Computed values

Within r2SCAN, Eu3(PO4)2 (R-3m) is found to have a ρ of 6.47 g/cm3 and a crystal binding energy relative to isolated atoms of 5.86 eV atom⁻¹.

Within r2SCAN, Cu2 Mg1 (P6/mmm) is found to have an average volume per atom of 14.0 A^3/atom. Experiment gives Cu2 Mg1 (Fd-3m) a volume of 14.42 Å³/atom (diffraction).

Within MACE-MPA-0 (machine-learned potential), TlBiTeSe (C2/m) is found to have a compression modulus of 29 GPa.

Hf5 S10 Sn2 Te2 (C2/m) was studied in r2SCAN+rVV10, where its net magnetic moment μ equals 0.00 μB per atom.

Within r2SCAN+rVV10, Cr1 Nb1 O6 Sn2 (R3) is found to have a ρ of 5.14 g/cm3, a formation energy ΔE_cp relative to the most competing phases of 51 meV per atom and a crystal binding energy relative to isolated atoms of 5.65 eV atom⁻¹.

Within r2SCAN, GeI2 (germanium diiodide) (Pnma) is found to have an ion-clamped dielectric constant of 7.51.

Within r2SCAN, Ag2 Sn1 (R-3m) is found to have a DOS near E_F (about ±0.2 eV) of 0.284 states/eV per atom, a direction-averaged Drude plasma frequency of 7.978 eV, a bare in-plane plasma frequency ω_p,ab of 8.440 eV, an intraband plasma frequency ω_p (E ∥ c) of 6.961 eV, a ρ × λ (directional average) of 10.22 10⁻¹⁶ Ω m² and a resistivity–mean free path product in the basal plane of 9.174 10⁻¹⁶ Ω m².

rock-salt ScAs (Fm-3m) was studied in r2SCAN, where its DOS near E_F (about ±0.2 eV) equals 0.108 states/eV per atom, its direction-averaged Drude plasma frequency equals 2.582 eV and its ρ × λ (directional average) equals 52.87 10⁻¹⁶ Ω m².

Within BEEF-vdW, Cs2 Mo3 O12 Ti1 (R3) is found to have a ρ of 4.53 g/cm3.

Within HSE03, LaSc2S4I (P4/mmm) (-3% uniaxial strain along [100]) is found to have a calculated electronic band gap of 1.34 eV.

Within PET-OMat, by heating in classical dynamics, Ce1 O6 Sr2 Zr1 (P2_1/c) (temperature: 2400) is found to have a temperature of the first symmetry change of the time-averaged structure in molecular dynamics with a universal interatomic potential of 1125 K.

perovskite strontium hafnium sulfide was studied in HSE06, where its calculated electronic band gap equals 2.31 eV.

Within PBEsol, S2 Sr1 Y1 (R-3m) is found to have a ρ of 4.37 g/cm3 and a DOS at the Fermi level of 0.34 per eV per atom.

Cd1 Cl6 In1 Rb3 (R-3c) was studied in r2SCAN+rVV10, where its calculated electronic band gap equals 3.65 eV.

Ge1 Te1 Ti1 (P4/nmm) was studied in optB86b-vdW, where its E_f equals -0.60 eV atom⁻¹.

Within PBE, orthorhombic perovskite barium titanate (uniaxially strained by +1.5% along [100]) is found to have a longest Ti–X distance (X = first-shell neighbor) of 2.221 Å and an avg. transverse strain ε_T of -0.658 %.

Ba2 Br3 Cl3 Zn1 (P3) was studied in at 0 K, r2SCAN+rVV10, where its largest clamped electro-optic coefficient equals 1.22 pm/V, its maximum clamped electro-optic figure of merit n³r equals 8.7 pm/V and its clamped n³r/ε in the optimal direction (ε parallel to the applied field) equals 0.75 pm/V.

Within PBE, PrCo6B3 (R32) is found to have an average volume per atom of 11.0 A^3/atom.

Within r2SCAN, SiC: 4H-SiC with 2 C and 1 O added, and 1 Si removed, structure 9005e8 is found to have an energy difference ΔE with respect to the starting configuration of -5.52 eV.

Mn4Fe2Zn (I4/mmm) was studied in r2SCAN, where its net magnetic moment μ equals 0.85 μB per atom.

Ca1 Sn1 Sr1 (P-62m) was studied in PBE, where its E_f equals -0.66 eV atom⁻¹.

a Co1 Fe1 Pr2 Si6(011) slab (Amm2) (NSP calculation) was studied in r2SCAN, where its surface formation energy equals 1.33 J/m^2.

Al1 Ni1 Ru1 Ti1 (P4mm) was studied in PBEsol, where its compression modulus equals 200 GPa.

Within PBEsol with the coupling to phonons, Si3 Th2 Zn1 (P-6m2) is found to have an electronic heat capacity coefficient γ_el of 10.61 mJ/(mol K²).